{"formula": "Sn₄Pd", "sg": "Ccce", "case": "spin-orbit: if heavy", "xc": "Eliashberg theory (on r2SCAN's linear response, with PBEsol's spin-orbit correction)", "r2SCAN superconducting transition temperature from isotropic Eliashberg theory including any spin-orbit correction [K]": 0.7, "anisotropic Eliashberg Tc (r2SCAN, with any spin-orbit correction) [K]": 0.9, "electron-phonon mass enhancement parameter λ at the r2SCAN level, after any spin-orbit coupling correction": 0.52, "Allen-Dynes logarithmic average frequency ωln (r2SCAN, any SOC correction included) [meV]": 8.5, "r2SCAN electronic specific heat coefficient γ, including any spin-orbit correction [mJ/(mol K²)]": 5.44, "clean-limit London penetration depth (r2SCAN, with any spin-orbit correction) [nm]": 56, "measured": "Sn4Pd (Aea2): Sommerfeld coefficient = 4 mJ/(mol K²) (from the low-temperature heat capacity, on a single crystal)"}
{"formula": "fcc platinum", "case": "spin-orbit: if heavy", "xc": "Eliashberg theory (on r2SCAN's linear response, with PBEsol's spin-orbit correction)", "r2SCAN superconducting transition temperature from isotropic Eliashberg theory including any spin-orbit correction [K]": 1.4, "anisotropic Eliashberg Tc (r2SCAN, with any spin-orbit correction) [K]": 2.0, "electron-phonon mass enhancement parameter λ at the r2SCAN level, after any spin-orbit coupling correction": 0.58, "Allen-Dynes logarithmic average frequency ωln (r2SCAN, any SOC correction included) [meV]": 10.2, "r2SCAN electronic specific heat coefficient γ, including any spin-orbit correction [mJ/(mol K²)]": 6.35, "clean-limit London penetration depth (r2SCAN, with any spin-orbit correction) [nm]": 33, "measured": "Sommerfeld coefficient = 6.69 mJ/(mol K²) (low-temperature specific heat)"}